HISS run on MgSc6Sn [P-6m2] finished: density of states within about 0.4 eV of the Fermi level = 1.017 states/eV per atom
r²SCAN run on ordered Ta0.5Nb2.5Si [P-4m2, tetragonal] finished: density of states within about 0.4 eV of the Fermi level = 0.990 states/eV per atom, highest zone-centre vibration of the computed cell = 267.8 cm⁻¹, energy of mixing from Nb3Si and Ta3Si in the Pm-3n structure = 0.410 meV/atom
PBEsol run on triclinic CuWO4 [P-1] (remark: not the ground state) finished: density of states within about 0.4 eV of the Fermi level = 0.209 states/eV per atom, spin polarisation near the Fermi level = -23.91 %, largest spin moment on one atom = 0.607 μB [observed: ordered moment 0.67 μB (triclinic cuproscheelite, for Cu)]
r2SCAN+rVV10 run on Ti12CO3N2 [Cmm2, orthorhombic], at a pressure of 5 GPa finished: density of states within about 0.4 eV of the Fermi level = 0.495 states/eV per atom
LDA run on Ag3Tl3Te4Se2 [C2/m, monoclinic] finished: density of states within about 0.4 eV of the Fermi level = 0.601 states/eV per atom
MS1 run on intermetallic Nb2TaMo [Fm-3m, cubic] finished: density of states within about 0.4 eV of the Fermi level = 1.068 states/eV per atom
r²SCAN run on tungsten monophosphide (WP) [P-6m2, hexagonal] finished: density of states within about 0.4 eV of the Fermi level = 0.374 states/eV per atom, shear modulus (Hill average) = 155.3 GPa, Young's modulus (Hill average) = 387.2 GPa, elastic constant C11 = 400.2 GPa, elastic constant C12 = 140.6 GPa, elastic constant C13 = 172.5 GPa
r2SCAN+SOC run on SrNiSi3 (strontium nickel silicide) [I4mm, tetragonal], Ge_Si (5-fold site), 1 in every 27 substituted finished: density of states within about 0.4 eV of the Fermi level = 0.308 states/eV per atom
r²SCAN run on intermetallic LaLu2Ga2 [Fmmm, orthorhombic] finished: density of states within about 0.4 eV of the Fermi level = 0.714 states/eV per atom
r²SCAN run on Li14MnCuO9 (lithium manganese copper oxide) [P3, trigonal] (remark: doubtful: the run may have ended in a false, metastable or unconverged electronic or spin state) finished: density of states within about 0.4 eV of the Fermi level = 0.290 states/eV per atom, spin polarisation near the Fermi level = -5.85 %, largest spin moment on one atom = 3.598 μB, energy of mixing from Li14Mn2O9 and Li14Cu2O9 in the P-3 structure = -4.616 meV/atom
MS-B86bl run on ordered Mg0.5Zn0.5PbBi2 [P4/mmm, tetragonal], 2:2 superlattice finished: density of states within about 0.4 eV of the Fermi level = 0.508 states/eV per atom
r²SCAN run on Hf6FeGe2 (hafnium iron germanide) [P31m, trigonal], Hf_i^0, simulation box of 27 atoms finished: density of states within about 0.4 eV of the Fermi level = 0.772 states/eV per atom
HSE06 run on intermetallic PtNi2Cu5 [Pbam, orthorhombic] finished: density of states within about 0.4 eV of the Fermi level = 0.373 states/eV per atom
r2SCAN+SOC run on intermetallic Pd5Bi [Cmme, orthorhombic] finished: density of states within about 0.4 eV of the Fermi level = 0.709 states/eV per atom
LDA run on Zr2CuSi4 (zirconium copper silicide) [Cmcm, orthorhombic], Hf_Zr (10-fold site), 12.5% Hf doping finished: density of states within about 0.4 eV of the Fermi level = 0.267 states/eV per atom
LDA run on Ti8C5 [R-3m], Rh substituting for Ti (3-fold site), 1 in 16 finished: density of states within about 0.4 eV of the Fermi level = 0.532 states/eV per atom
optB86b-vdW run on intermetallic Co2PdPt [P4/mmm, tetragonal] finished: density of states within about 0.4 eV of the Fermi level = 1.232 states/eV per atom, spin polarisation near the Fermi level = -64.00 %, largest spin moment on one atom = 1.846 μB
HSE06 run on intermetallic Ta4Ir4Al7Pb [C2/m, monoclinic], distant dopant pair finished: density of states within about 0.4 eV of the Fermi level = 0.258 states/eV per atom
r²SCAN run on B2 PdIn, Ru_Pd, 1 in every 16 substituted finished: density of states within about 0.4 eV of the Fermi level = 0.319 states/eV per atom
r²SCAN run on ordered Hf0.25Zr0.75S0.25Te1.75 [P3m1, trigonal] finished: density of states within about 0.4 eV of the Fermi level = 0.247 states/eV per atom
HSE06 run on Mo3RuCN [C2, monoclinic] finished: density of states within about 0.4 eV of the Fermi level = 0.472 states/eV per atom
PBEsol run on Y7LuC3N [R3m, rhombohedral] finished: density of states within about 0.4 eV of the Fermi level = 0.794 states/eV per atom
PBEsol run on NbMo3S4Se4 [P-6m2, hexagonal] finished: density of states within about 0.4 eV of the Fermi level = 0.225 states/eV per atom
PBEsol run on YCo2Si2 [Fmmm], on the lattice of UCo2Si2 finished: density of states within about 0.4 eV of the Fermi level = 0.626 states/eV per atom